First-principles data

According to SCAN+rVV10, Cd2STe (Pmn21) (at 0.5 GPa) has a volume of 29.0 Å³/atom.

At the r2SCAN level, CuAl2-type Cr2B shows a density of 6.883 g/cm³, a mean distance to the nearest neighbour of 2.161 Å, a lattice constant a of 5.109 Å, a lattice constant c of 4.244 Å and a mean distance from Cr to its 15 nearest neighbours of 2.511 Å. As measured, it has a density of 6.53 g/cm³ (CuAl2 type, theoretical (X-ray) density) and a = 5.18, c = 4.32 Å (CuAl2 type).

According to r2SCAN, YCuGa2 (Cmcm, orthorhombic) has an electrons per atom (filled shells, Ga 4p) of 2.4 and a band centre from the Fermi level (filled shells, Ga 4p) of -2.83 eV.

According to r2SCAN, Al2CO (R-3m, rhombohedral) has a volume of 9.9 Å³/atom.

According to r2SCAN with HSE06 band edges, N at the C position (N_C) in Mg2C3 (C2/m, monoclinic) (4i position, fractional coordinates 0.2, 0, 0.24) has a unpaired electrons (charge +1) of 0.00, a unpaired electrons (charge 0) of 1 and a unpaired electrons (charge -1) of 0.00.

According to r2SCAN, Sc8IrIn3 (P6_3mc, hexagonal) has a formation energy of -0.59 eV/atom.

At the SCAN level, K3Sr3P2Sb (P-62m) shows a calculated smallest direct gap of 0.694 eV.

At the HSE06 + SOC level, n-type conduction in lithium niobate-type MgTiO3 shows a highest power factor over relaxation time (300 K) of 37 ×10¹⁰ W/(m K² s), a highest power factor over relaxation time (600 K) of 52 ×10¹⁰ W/(m K² s) and a highest power factor over relaxation time (900 K) of 54 ×10¹⁰ W/(m K² s).

According to r2SCAN, perovskite CaIrO3 (remark: without LO-TO splitting) has a highest zone-center phonon frequency of 613 cm-1. In the lab, CaIrO3 (Cmcm) shows a highest zone-centre phonon of 712 cm⁻¹ (powder, Raman spectroscopy).

According to r2SCAN, NdPdCd2 (Cmcm, orthorhombic) has an elastic constant (C11) of 105 GPa, an elastic constant (C12) of 59.7 GPa, an elastic constant (C13) of 78.0 GPa, an elastic constant (C22) of 136 GPa, an elastic constant (C23) of 53.5 GPa and an elastic constant (C33) of 98.2 GPa.

At the PET-OMat-S (machine-learned potential) level, NbO (Pm-3m, cubic) (uniaxial strain ε = -0.5% along [111]) (remark: without LO-TO splitting) shows a highest zone-center phonon frequency of 500 cm-1.

At the r2SCAN+U level, Sr6Co5O15 (C2, monoclinic) (at a temperature of 600 K) shows a cubic forces at classical thermal displacements percent of harmonic of 22, a four phonon percent of heat carrying phonons scattering of 20 and a tunnelling percent of conductivity of 46.

According to HSE06, CsMnC3N3 (Fm-3m, cubic) (ε = -2.25% along [111], all other strain components zero) has a largest spin moment on one atom of 1.791 μB.

At the r2SCAN level, V2Fe2Co2GaAl (P-4m2, tetragonal) shows a states at the Fermi level per eV per atom of its element (V 3d) of 0.42, a states at the Fermi level per eV per atom of its element (Fe 3d) of 0.36, a states at the Fermi level per eV per atom of its element (Co 3d) of 0.40, a states at the Fermi level per eV per atom of its element (Ga 4s) of 0.008, a states at the Fermi level per eV per atom of its element (Ga 4p) of 0.12 and a states at the Fermi level per eV per atom of its element (Al 3p) of 0.13.

According to r2SCAN, Y8CuAg2 (C2/m, monoclinic) has an elastic constant (C11) of 78.7 GPa, an elastic constant (C12) of 33.7 GPa, an elastic constant (C13) of 40.3 GPa, an elastic constant (C22) of 88.7 GPa, an elastic constant (C23) of 35.8 GPa and an elastic constant (C33) of 79.4 GPa.

According to r2SCAN+rVV10, MnSn2Te4 (C2/m, monoclinic) has an elastic constant (C44) of 17.3 GPa, an elastic constant (C55) of 19.5 GPa, an elastic constant (C66) of 9.9 GPa, an elastic constant (C15) of -1.8 GPa, an elastic constant (C25) of -1.7 GPa and an elastic constant (C35) of -0.2 GPa.

At the HSE06 level, the (010) surface of BaCaSi (Pnma) (10.0 Å film) shows a surface ionization energy of 2.69 eV.

At the r2SCAN level, Mg2AgAl3 (R-3m, rhombohedral) shows a resistivity times mean free path along worst axis of 15.3 ×10⁻¹⁶ Ω m².

At the r2SCAN level, Sr2Pd3Cu (R-3m, rhombohedral) shows an absorption of a small sphere in water (400 to 700 nm) of 20 μm²/μm³ and an absorption of a small sphere in water (700 to 1350 nm) of 6.5 μm²/μm³.

According to HSE06, a (001) thin film of SrIrIn2 (thickness ≈ 8 Å, Al substituted for the outermost In) (remark: doubtful: this k-mesh is coarse for a metal) has a work function of 3.66 eV.

At the r2SCAN level, IrWO6 (P2_1/c, monoclinic) (at a temperature of 600 K) shows a frequency below which heat is carried in 100 nm grains (50%) of 97 cm-1 and a frequency below which heat is carried in 100 nm grains (90%) of 246 cm-1.

According to r2SCAN, Rb3IrO4 (I4/mmm, tetragonal) has a distance to the next valence band of its spin of 0.00 eV.

According to r2SCAN, Cs2ZnOs(CN)6 (Fm-3m, cubic) (remark: has imaginary modes; without LO-TO splitting) has a highest zone-center phonon frequency of 2212 cm-1.

According to r2SCAN, Ca3MgAl3Ge2 (P-62m) has an interband ε2 (0.5 eV) of 16, an interband ε2 (0.75 eV) of 17, an interband ε2 (1 eV) of 43, an interband ε2 (1.25 eV) of 31, an interband ε2 (1.5 eV) of 30 and an interband ε2 (2 eV) of 29.

At the r2SCAN+rVV10 level, a vertical CaFI/WSTe heterostructure of monolayers shows a binding energy of 12.9 meV/Å², a spacing of 3.94 Å and an interface dipole of -0.0488 eV.

According to HSE06, CaC (C2/m, monoclinic) has a calculated band gap of 0.00 eV.

At the HSE06 + SOC level, positive charge carriers (holes) in thortveitite-type Cd2V2O7 shows a Seebeck coefficient at 300 K (doping 1e+18 per cm³) of 634 μV/K, a Seebeck coefficient at 300 K (doping 1e+19 per cm³) of 437 μV/K, a Seebeck coefficient at 300 K (doping 1e+20 per cm³) of 245 μV/K and a Seebeck coefficient at 300 K (doping 1e+21 per cm³) of 101 μV/K.

At the r2SCAN + SOC level, n-type conduction in cubic double perovskite Ba2ScTaO6 shows a Seebeck coefficient at 600 K (doping 1e+18 per cm³) of -660 μV/K, a Seebeck coefficient at 600 K (doping 1e+19 per cm³) of -462 μV/K, a Seebeck coefficient at 600 K (doping 1e+20 per cm³) of -273 μV/K and a Seebeck coefficient at 600 K (doping 1e+21 per cm³) of -122 μV/K.

According to r2SCAN, Nb5Pt3 (Cmmm) has an interband ε2 (0.5 eV) of 104, an interband ε2 (0.75 eV) of 77, an interband ε2 (1 eV) of 66, an interband ε2 (1.25 eV) of 49, an interband ε2 (1.5 eV) of 38 and an interband ε2 (2 eV) of 26.

According to r2SCAN, an Y3Ru(001) slab (Pnma, orthorhombic) (outermost layer 2 Y, subsurface Y) has an outer atoms move out from slab middle (Y) of -0.04 Å.

According to r2SCAN + SOC, KScSeS (R3m) has a valence spin splitting of 0.00 meV and a conduction spin splitting of 0.00 meV.

According to r2SCAN, Na4In3GaO8 (R-3m, rhombohedral) has an electron mass (in the ab plane) of 0.29 m_e and an electron mass (along c) of 0.37 m_e.